DFT results

r2SCAN gives Cu1 Ga1 Nb2 (space group P4/mmm, No. 123) a states at the Fermi level per eV per atom of its element (Nb 4d) of 0.70, a states at the Fermi level per eV per atom of its element (Cu 3d) of 0.11, a states at the Fermi level per eV per atom of its element (Ga 4s) of 0.006 and a states at the Fermi level per eV per atom of its element (Ga 4p) of 0.16.

r2SCAN predicts that In1 Mg2 Sc1 (space group P4/mmm, No. 123) has a net moment of 0.00 μB per atom.

PBEsol+U gives Fe1 Nb1 O6 Rh1 (space group P42nm, No. 102) a static permittivity of 56.0.

TASK predicts that Al1 B1 Sb2 (space group R3m, No. 160) has a computed smallest direct gap of 0.193 eV.

r2SCAN+rVV10 predicts that TiO2(100) (P42/mnm) on top of ScVO4(110), coincidence cell 2 has a work of separation of 1.64 J/m², a shortest distance across of 2.03 Å and an interface dipole of 0.163 eV.

r2SCAN gives the 119Sn Mössbauer spectrum of Rh6In3Sn2B2 (space group P-62m) an isomer shift against CaSnO3 or SnO2 (Sn) of 1.88 mm/s, a quadrupole splitting (Sn) of -0.84 mm/s, a field gradient Vzz (Sn) of 10.1 ×10²¹ V/m² and a field gradient's asymmetry (Sn) of 0.00.

LDA predicts that Hf1 N2 Zn1 (space group I41/amd, No. 141) (remark: doubtful: it includes the strain energy of another functional's geometry) has an energy of formation of -1.24 eV per atom.

r2SCAN gives Ga4 Mg1 Y1 (space group Immm, No. 71) a resistivity times mean free path along worst axis of 24.6 ×10⁻¹⁶ Ω m².

r2SCAN gives lanthanum zirconate (space group Fd-3m, No. 227) a mean Bader basin volume (La) of 18.2 Å³, a mean Bader basin volume (Zr) of 10.2 Å³ and a mean Bader basin volume (O) of 14.5 Å³.

PBEsol+D3 predicts that Ge substituting for B in chalcopyrite CuBSe2 (space group I-42d) (1 in 8) has a computed widest gap near the Fermi level of 0.676 eV and a computed gap between filled and empty levels of 0.000 eV.

r2SCAN with HSE06 band edges predicts that Mo3Si deposited on Si(111), with Hf segregated at the interface (remark: this method failed its lab check) has an electron barrier of 0.07 eV and a hole barrier of 1.05 eV.

r2SCAN gives CsBrO3 (space group R3m) a refractive indices for light polarised (across c) of 1.688 and a refractive indices for light polarised (along c) of 1.566. When it is measured, the refractive index is 1.684 (powder, at 589 nm, in the basal plane, grain immersion in white light) and the refractive index is 1.601 (powder, at 589 nm, along c, grain immersion in white light).

r2SCAN+rVV10 predicts that Sc1 Te2 (space group Cmcm, No. 63) has a colour CIELAB (L*) of 70, a colour CIELAB (a*) of -1, a colour CIELAB (b*) of 6 and a colour CIELAB (C*) of 6.

PET-OMat-S (machine-learned potential) predicts that Li3ZnSc8Ni4 (space group I4/mmm) has a transverse speed of sound in a polycrystal of 2.831 km/s and an elastic Debye temperature of 356.6 K.

PBEsol predicts that Al substituting for Mg in MgV2O4 (space group Imma) (1 in 4) has a density of states within about 0.4 eV of the Fermi level of 0.460 states/eV per atom, a spin polarisation near the Fermi level of 81.68 %, a net spin moment of the cell of 16.97 μB and a largest spin moment on one atom of 1.769 μB.

HSE06 predicts that a Cl substitutional on O (Cl_{O}) in strontium pyrovanadate (space group C2/m, No. 12) (Wyck. 2c, x/a = 0, y/b = 0, z/c = 0.5) (remark: further charges may be stable) has a transition level above valence band (+1/0) of 3.72 eV and a transition level below conduction band (+1/0) of 1.17 eV.

rMS-RPBEl gives Cu3 Ni1 Pt1 (space group Imm2, No. 44) a density of states within about 0.2 eV of the Fermi level of 0.842 states/eV per atom.

LAK gives Al1 Ga3 In2 P6 (space group P-4m2, No. 115) (remark: doubtful: it includes the strain energy of another functional's geometry) an energy of formation of -0.54 eV per atom.

r2SCAN+rVV10 predicts that Bi1 La3 O1 P1 (space group P21/m, No. 11) has a reflectance (450 nm) of 31 %, a reflectance (550 nm) of 31 %, a reflectance (633 nm) of 30 % and a reflectance (650 nm) of 30 %.

r2SCAN+U predicts that ordered Hf0.8Ti0.2O (space group P31m, No. 157) has a density of 11.54 g/cm³ and an energy above competing phases of 128 meV/atom.

PBEsol predicts that Nd1 S2 Tl1 (space group R-3m, No. 166) has a largest spin moment on one atom of 2.887 μB.

r2SCAN predicts that Ba1 Mg1 Sr2 (space group I4/mmm, No. 139) has an elastic constant (C11) of 24.6 GPa, an elastic constant (C12) of 4.9 GPa, an elastic constant (C13) of 10.6 GPa, an elastic constant (C33) of 19.3 GPa, an elastic constant (C44) of 11.6 GPa and an elastic constant (C66) of 10.6 GPa.

HSE06 predicts that Mo2 O4 Zn1 (space group Fd-3m, No. 227) has a largest atomic moment of 1.58 μB and a magnetisation of 0.00 T.

r2SCAN predicts that Be2 Cd2 Hg1 Te5 (space group R3m, No. 160) has an energy of formation of -0.36 eV per atom.